Calculated properties

CdMnTe2 (space group Pmm2) / DFT (LDA) (remark: not the ground state) / largest spin moment on one atom: 4.536 μB
zirconium ditelluride (ZrTe2) (space group R-3m) / HSE12 / density of states within about 0.2 eV of the Fermi level: 0.096 states/eV per atom
Dy2Rh3Si5 (space group C2/c), (12-1) surface / DFT-r2SCAN / work function: 4.24 eV
ZnC4O4·2H2O (space group C2/c), free holes / r²SCAN+SOC (remark: The holes are so heavy that they may hop rather than move in bands, which the calculation assumes) / highest power factor over relaxation time (300 K): 9.0 ×10¹⁰ W/(m K² s) / highest power factor over relaxation time (600 K): 11 ×10¹⁰ W/(m K² s) / highest power factor over relaxation time (900 K): 12 ×10¹⁰ W/(m K² s)
Ag3VTe4 (space group P-43m) / DFT-HSE06 / calculated least direct gap: 1.34 eV
NbVCTe2 (space group P3m1) / r²SCAN+rVV10 / nearest neighbours (V–C): 2.15 Å / nearest neighbours (Nb–C): 2.24 Å / nearest neighbours (V–Te): 2.71 Å / nearest neighbours (Nb–Te): 2.82 Å
C16H2Br2F10N4 (space group P-1) / r²SCAN+rVV10 / energy above hull: 194 meV/atom / cohesive energy: 5.29 eV/atom / density: 2.47 g/cm³
Cs2CuAl3F12 (space group R-3m) / r²SCAN+SOC / r2SCAN gap with the coupling: 1.79 eV
C7H5KOS (space group C2/c), holes / r²SCAN+SOC (remark: The holes are so heavy that they may hop rather than move in bands, which the calculation assumes) / Seebeck coefficient at 600 K (doping 1e+18 per cm³): 788 μV/K / Seebeck coefficient at 600 K (doping 1e+19 per cm³): 590 μV/K / Seebeck coefficient at 600 K (doping 1e+20 per cm³): 391 μV/K / Seebeck coefficient at 600 K (doping 1e+21 per cm³): 187 μV/K
Bi2Si3O9 (space group P6_3/m), nitrogen dopant on an oxygen site, 12i site at (0.08, 0.66, 0.61) / r²SCAN with HSE06 band edges / transition level above valence band (+1/0): 0.76 eV / transition level below conduction band (+1/0): 4.32 eV / transition level above valence band (0/-1): 1.92 eV / transition level below conduction band (0/-1): 3.17 eV
Zr2Ir (space group I4/mcm) / r²SCAN+rVV10 / magnetic moment: 0.00 μB per atom
PdAu2Zn6 (space group C2/m) / DFT-r2SCAN / volume: 14.7 Å³ per atom
C10H10Cl6N2Os (space group Ibam) / r²SCAN+rVV10 / volume: 12.3 Å³ per atom
scrutinyite (lead(IV) oxide), uniaxial strain ε = +1% along [100] / DFT-PBEsol (remark: without LO-TO splitting) / highest zone-center phonon: 595 cm⁻¹; vs experiment: unstrained PbO2 (P42/mnm): highest zone-centre phonon = 653 cm⁻¹ (Raman)
Li2ZrN2 (space group P-3m1) / DFT-r2SCAN / isochoric specific heat at 298 K: 0.666 J/(g K)
ScAgGe2 (space group P4/mmm) / DFT-r2SCAN / field gradient Vzz (Ge): 12.9 ×10²¹ V/m² / field gradient's asymmetry (Ge): 0.57 / quadrupole coupling size (Ge): 61.0 MHz / highest NQR line (Ge): 9.90 MHz
film of GdTaO4(010) on TiO2(100) (P4_2/mnm) / r²SCAN+rVV10 / work of separation: 0.714 J/m² / shortest distance across: 1.99 Å / interface dipole: -0.531 eV
Hf6Zn5Al (space group Immm) / DFT-r2SCAN / states at the Fermi level per eV per atom of its element (Hf 5d): 0.65 / states at the Fermi level per eV per atom of its element (Zn 3d): 0.013 / states at the Fermi level per eV per atom of its element (Al 3p): 0.17
HfGe2O6(1 1 -1) slab (space group C2/c), outermost layer O, subsurface Ge / DFT-r2SCAN / surface energy: 0.89 J/m²
La4N2S3 (space group Pnnm) / DFT-r2SCAN / electron density of states mass: 1.1 m_e / effective density of conduction states at 300 K: 3e+19 per cm³ / distance to the next conduction band: 0.01 eV / hole mass: 1.3 m_e / hole density of states mass: 2.7 m_e / effective density of valence states at 300 K: 1.1e+20 per cm³
Ca2Pd4Sn3As (space group P-4m2) / DFT-r2SCAN / interband ε2 (0.5 eV): 72 / interband ε2 (0.75 eV): 57 / interband ε2 (1 eV): 38 / interband ε2 (1.25 eV): 24 / interband ε2 (1.5 eV): 15 / interband ε2 (2 eV): 8.7
Cu2CdSnTe2Se2(1 1 1) slab (space group Fmm2), outermost layer a half layer of Cd, subsurface Se and, on the other side, outermost layer a half layer of Cd, subsurface Te / r²SCAN+rVV10 / mean surface energy: 0.55 J/m² / mean tensile surface stress averaged over directions: -0.1 N/m
Ta2RhGa3 (space group P6_3/mmc) / DFT-r2SCAN / resistivity times mean free path along worst axis: 22.7 ×10⁻¹⁶ Ω m²
CsOH·3H2O (space group P2_1/c), hydrogen self-interstitial, at the allowed chemical potentials that minimize its formation energy / r²SCAN+rVV10 with HSE06 band edges / formation energy with Fermi level at valence band top (charge +1): -2.81 eV / formation energy with Fermi level at valence band top (charge -1): 6.08 eV